Computed values

Crystal; Symmetry; Case; Theory; Remark; Result; experimental value
ZnCd5O6; P31m; -; CHGNet 0.3.0 (machine-learned potential); -; volume 16.2 A^3/atom; -
lithium tetraborate; I4_1cd; -; revPBE+D3; -; "C33 46.5 GPa; C44 53.4 GPa; C66 48.0 GPa"; C33 54.7 GPa (single crystal, 298 K, plate resonance), C44 57.4 GPa, C66 46.7 GPa (tetragonal (4mm), single crystal)
Ni2Mo3O8; P63mc; -; r2SCAN+U and HSE06; -; "square of the largest thickness-shear coupling factor k 8.1 %; maximum e_31,f of a clamped film 0.82 C/m2; maximum harvesting FOM (e_31,f)²/(ε_0ε_r) 6.0 GPa"; -
IrGe4; P3_121; -; N12; -; density of states within about 0.4 eV of the Fermi energy 0.248 states/eV per atom; -
PbReO4Cl; Pmn2_1; -; r²SCAN; -; "elastic stiffness constant C11 61.0 GPa; elastic stiffness constant C12 18.0 GPa; elastic stiffness constant C13 11.8 GPa; elastic stiffness constant C22 61.8 GPa; elastic stiffness constant C23 16.3 GPa; elastic stiffness constant C33 27.4 GPa"; -
Na2ZrSe3; C2/m; -; r²SCAN; -; "average second-order on-site IFC of Na atoms 33 N/m; average second-order on-site IFC of Zr atoms 129 N/m; average second-order on-site IFC of Se atoms 95 N/m"; -
rhombohedral RbErO2(10-14) grown on monoclinic Nb2O5(111); -; -; r2SCAN+rVV10 with HSE06 band edges; 4f levels left out; "valence band offset ΔE_v (positive if lower in Nb2O5) 2.16 eV; conduction band offset ΔE_c (positive if lower in Nb2O5) 3.14 eV"; -
Ga3Al2Bi3Sb2; C2; -; HSE; -; formation enthalpy -0.12 eV atom⁻¹; -
MnGe3I8; R-3m; -; r2SCAN+U+rVV10; -; "magnetic ordering temperature in the mean-field approximation 2.8 K; Curie-Weiss temperature θ_CW -8.2 K"; -
PbCu16Be7SnSi7Te32; P-42m; -; HSEsol; -; theoretical density 5.84 g/cm^3; -
Sr3Fe2O5; Immm; -; r2SCAN+U shifted to the HSE06 gap; -; "refractive index extrapolated to infinite wavelength 2.07; optical dielectric constant 4.30; optical constant n at 589 nm 2.19; optical birefringence (λ → ∞) 0.152; refractive-index anisotropy at 589 nm 0.283; lowest photon energy with direct absorption coefficient α_dir ≥ 1 μm⁻¹ 2.68 eV"; -
Y2ScN3; P-3m1; temp. 300 K; r²SCAN; -; "median mean free path of heat-carrying phonons 20 nm; κ-weighted median phonon speed 4.0 km s⁻¹; median phonon scattering time for heat-carrying modes 5.0 ps"; -
Ba5Pt5Zn2; C2/m; -; r²SCAN; -; "n(Ba 5p) per atom summed over filled states 6.0; centroid of the occupied Ba 5p PDOS (E_F = 0) -13.71 eV; n(Pt 5d) per atom summed over filled states 9.5; centroid of the occupied Pt 5d PDOS (E_F = 0) -2.65 eV; n(Zn 3d) per atom summed over filled states 10; centroid of the occupied Zn 3d PDOS (E_F = 0) -7.41 eV"; -
CaRh2Si(010); Pnma; -; r²SCAN; -; work function 3.51 eV; -
a-HfSiO4; -; Hf-site Ti, site-averaged, E_F = E_VBM, chemical potentials referenced to ω-Ti and hcp Hf; r²SCAN; "the same calculation in HSE06 failed its lab check; a learned potential made the glass"; "formation energy in charge state +1 1.49 eV; formation energy in charge state 0 1.43 eV; formation energy in charge state -1 4.74 eV; formation energy in charge state -2 9.39 eV"; -
rhombohedral cesium germanium bromide; R3m; conduction-band electrons; r2SCAN with spin–orbit coupling; -; "thermoelectric power at 900 K and a carrier density of 1e+18 cm⁻³ -610 uV/K; thermoelectric power at 900 K and a carrier density of 1e+19 cm⁻³ -416 uV/K; thermoelectric power at 900 K and a carrier density of 1e+20 cm⁻³ -245 uV/K; thermoelectric power at 900 K and a carrier density of 1e+21 cm⁻³ -115 uV/K"; -
HoNiGe; Pnma; -; r²SCAN; -; "Im ε_inter at ħω = 3 eV 12; Im ε_inter at ħω = 5 eV 9.2"; -
lithium tantalate; R3m; -; r²SCAN; -; "magnitude of the Ta quadrupole coupling constant 525 MHz; highest nuclear quadrupole resonance frequency of tantalum 113 MHz; O-site V_zz 2.29 ×10²¹ V/m²; η of the EFG at O 0.06; magnitude of the O quadrupole coupling constant 1.42 MHz; highest nuclear quadrupole resonance frequency of oxygen 0.426 MHz"; -
FeVO4·H2O; P-1; -; r2SCAN+U; -; "phonon free energy at 50 K 125 meV atom⁻¹; phonon free energy at 100 K 124 meV atom⁻¹; phonon free energy at 200 K 117 meV atom⁻¹; phonon free energy at 298 K 104 meV atom⁻¹; phonon free energy at 600 K 32 meV atom⁻¹; phonon free energy at 1000 K -113 meV atom⁻¹"; -
ditantalum silicide; I4/mcm; -; PBEsol with spin–orbit coupling; -; "Eliashberg coupling constant λ 0.26; share of the total EPC constant due to the three lowest-frequency phonon branches 36 %; SC transition temperature (Tc) 0.00 K; superconducting Tc from anisotropic theory 0.00 K; phonon-enhanced Sommerfeld coefficient 3.0 mJ/(K² mol of formula units); spin-summed Fermi-level DOS 0.34 per eV per atom"; -
LaCu6Au6; Immm; -; r²SCAN; -; "La 5d projected DOS at the Fermi level (states/eV per La atom) 0.58; La 4f projected DOS at the Fermi level (states/eV per La atom) 0.073; Cu 3d projected DOS at the Fermi level (states/eV per Cu atom) 0.11; Au 5d projected DOS at the Fermi level (states/eV per Au atom) 0.069"; -
ZrNi4Ag; F-43m; -; r²SCAN; metallic, and in good metals electrons carry most of the heat; "electronic contribution to the thermal conductivity at 300 K (Wiedemann–Franz law) 59 W/m-K; bulk modulus divided by modulus of rigidity 2.08; longitudinal wave velocity 5.80 km s⁻¹; S-wave velocity V_S 3.14 km s⁻¹; mean sound velocity v_m 3.50 km s⁻¹; θ_Debye 443 K; lower limit of lattice thermal conductivity 1.2 W/m-K"; -
InB5P3As3; Cm; under +3% shear between [100] and [010]; GFN1-xTB (tight binding); doubtful: it relaxed to a cell whose proportions differ from the given one's by over 8%; "density of states within about 0.4 eV of the Fermi energy 0.220 states/eV per atom; E_strain 2.649 meV atom⁻¹; shear stress σ_s 1.916 GPa"; -
CuSc7S5; Cmcm; -; r²SCAN; -; "bare plasma frequency ω_pl 2.76 eV; v_F,rms 3.09 ×10⁵ m/s; resistivity–mean free path product (ρλ) 21.5 ×10⁻¹⁶ Ω m²; lowest plasma frequency ω_p 2.23 eV; ω_p,max 3.27 eV; best-axis ρλ 15.8 ×10⁻¹⁶ Ω m²"; -